DFT results

Calculations on ZrTa3Si2 (space group Fmm2) with HSE06 yield a V/N of 16.7 Å³ per atom.
With PET-OMat-S+D3(BJ) (machine-learned potential), we obtain for Ga2AlTe3 (space group #12) (-1.2% axial strain in the [010] direction) a V/N of 29.8 Å³ per atom.
With PET-OMat-S (machine-learned potential), we obtain for Nb2W5 (space group #166) a V/N of 16.7 Å³ per atom.
With PBEsol, we obtain for t-hafnium oxide (+3% axial strain in the [001] direction) a V/N of 11.0 Å³ per atom. Experimentally, unstrained HfO2 (P21/c) has a volume of 11.53 Å³/atom (diffraction).
Calculations on MgAg2ZrSe4 (space group #121) with MACE-MPA-0 (machine-learned potential) yield a V/N of 28.7 Å³ per atom.
Calculations on Ti2CoSi2 (space group #12) with r2SCAN yield a V/N of 13.8 Å³ per atom.
With r²SCAN+rVV10, we obtain for Pb3S (space group #139) a V/N of 29.8 Å³ per atom.
Calculations on Ir2CdAl (space group #123) with PBEsol yield a V/N of 14.8 Å³ per atom.
With r²SCAN+rVV10, we obtain for Ti3Te2 (space group #139) a V/N of 22.1 Å³ per atom.
With r2SCAN, we obtain for ScTaCoSi2 (space group #12) a V/N of 14.7 Å³ per atom.
With r2SCAN, we obtain for ordered Na0.5Li1.5Si3 (space group #62) a V/N of 17.5 Å³ per atom.
With r2SCAN, we obtain for MnRh3S4 (space group #215) a V/N of 19.5 Å³ per atom.
With r2SCAN, we obtain for spinel CuRh2S4 a V/N of 16.8 Å³ per atom. In the lab, it shows a volume of 16.76 Å³/atom (diffraction).
Calculations on Y2H2BrI3 (space group P3m1) (P3m1 order with 20% unlike pairs) with HSE06+D3 yield a V/N of 25.9 Å³ per atom.
With r2SCAN, we obtain for Ba2Ga (space group #62) a V/N of 40.8 Å³ per atom.
Calculations on Ca3MgAg2 (space group P4/mmm) with PET-OMat-S (machine-learned potential) yield a V/N of 27.6 Å³ per atom.